DFT results

We ran GGA-PBEsol on CoRhZn2 in Fm-3m and found that its volume per atom is 12.4 Å³/atom.

We ran r2SCAN+rVV10 on Ga4SeS3 in P3m1 and found that its volume per atom is 22.3 Å³/atom.

We ran r²SCAN on karrooite (MgTi2O5) in Cmcm and found that its volume per atom is 11.3 Å³/atom. Experiment gives it a volume of 11.37 Å³/atom (diffraction).

We ran BLYP on Y2NAs in P3m1 and found that its volume per atom is 25.9 Å³/atom.

When RhSbAs in P21/c is calculated with r²SCAN, the volume per atom is 19.7 Å³/atom.

When Sr2Th3Pa2O13 in R3m is calculated with r²SCAN, the volume per atom is 14.8 Å³/atom.

When rutile-type OsO2 (pressure: 5 GPa) is calculated with PET-OMAD-S (machine-learned potential), the volume per atom is 10.3 Å³/atom. When OsO2 (P42/mnm) at ambient pressure is measured, the volume is 10.75 Å³/atom (diffraction).

When (H3O)CoF3 in R3c is calculated with r²SCAN, the volume per atom is 8.2 Å³/atom.

When Cs2PtC2 in P-3m1 is calculated with r²SCAN, the volume per atom is 29.2 Å³/atom. When it is measured, the volume is 28.71 Å³/atom (diffraction).

We ran PET-OMat-S (machine-learned potential) on MgZnO2 in P3m1 ((0001) biaxial strain, ε = -1%) and found that its volume per atom is 12.2 Å³/atom.

We ran r²SCAN on Sc2Rh2H in P4/mmm and found that its volume per atom is 13.9 Å³/atom.

When Ni3O in P6322 is calculated with GGA-PBEsol, the volume per atom is 9.9 Å³/atom.